{"compound": "Sr₈Fe₃N₈", "space_group": "C2/m", "method": "DFT (r2SCAN)", "bulk modulus [GPa]": 66}
{"compound": "Ga2TeSe", "space_group": "P4mm", "method": "DFT (PBEsol)", "bulk modulus [GPa]": 50}
{"compound": "Mg₈Mn₃O₁₁", "space_group": "R3̄m", "method": "r²SCAN+U", "bulk modulus [GPa]": 164}
{"compound": "Ti3GeC2", "space_group": "P63/mmc", "method": "optB88-vdW", "bulk modulus [GPa]": 178, "measured": "bulk modulus = 197 GPa (powder, diamond-anvil X-ray diffraction)"}
{"compound": "Ta₂NbMn₃Co₃Ga₃", "space_group": "Imm2", "method": "DFT (r2SCAN)", "bulk modulus [GPa]": 230}
{"compound": "Zr₂NiIr₃Si₄", "space_group": "P4̄m2", "method": "DFT (r2SCAN)", "bulk modulus [GPa]": 209}
{"compound": "Y2Cu3AuGa4", "space_group": "P-4m2", "method": "DFT (r2SCAN)", "bulk modulus [GPa]": 106}
{"compound": "ordered W₁.₅Mo₁.₅Al", "space_group": "R32", "method": "DFT (r2SCAN)", "bulk modulus [GPa]": 251}
{"compound": "CdHg₃Zn₂Se₆", "space_group": "Cm", "method": "Stillinger-Weber (force field)", "bulk modulus [GPa]": 57}
{"compound": "La₁₄YSc", "space_group": "P4/mmm", "method": "DFT (r2SCAN)", "bulk modulus [GPa]": 25}
{"compound": "Zr4AuSnC2", "space_group": "P-6m2", "method": "DFT (r2SCAN)", "bulk modulus [GPa]": 145}
{"compound": "SnPb4S3Se2", "space_group": "I4/mmm", "method": "DFT (PBEsol)", "bulk modulus [GPa]": 56}
{"compound": "Au₂Zn₃", "space_group": "Cmcm", "method": "r²SCAN+rVV10", "bulk modulus [GPa]": 134}
{"compound": "PbFeO(BO₃)", "space_group": "Pnma", "method": "BLYP", "bulk modulus [GPa]": 41}
{"compound": "Zr₆Ge₂B", "space_group": "P6̄2m", "method": "DFT (r2SCAN)", "bulk modulus [GPa]": 130}
{"compound": "Ba₄YMn₃O₁₂", "space_group": "R3̄m", "method": "r²SCAN+U", "bulk modulus [GPa]": 118}
{"compound": "ordered Ta₀.₂Nb₀.₈Rh", "space_group": "P4/mmm", "method": "DFT (r2SCAN)", "bulk modulus [GPa]": 240}
{"compound": "Cr₅Ge₃", "space_group": "I4/mcm", "method": "DFT (r2SCAN)", "bulk modulus [GPa]": 83}
{"compound": "Ga4AlBAs6", "space_group": "P3m1", "system": "on the lattice of Ga4AlBP6", "method": "PET-OMat-S (machine-learned potential)", "bulk modulus [GPa]": 120}
{"compound": "AcMnTeO6", "space_group": "P-31m", "method": "SevenNet-0 (machine-learned potential)", "remark": "not the ground state", "bulk modulus [GPa]": 88}
{"compound": "DyAg4Cd", "space_group": "F-43m", "method": "DFT (r2SCAN)", "bulk modulus [GPa]": 93}
{"compound": "Pd₂TeSe₆", "space_group": "P3̄1m", "method": "r²SCAN+rVV10", "bulk modulus [GPa]": 64}
{"compound": "Ru₂IrO₆", "space_group": "P321", "method": "DFT (r2SCAN)", "bulk modulus [GPa]": 250}
{"compound": "Ba2Zr2O5", "space_group": "P4/mmm", "method": "DFT (r2SCAN)", "bulk modulus [GPa]": 117}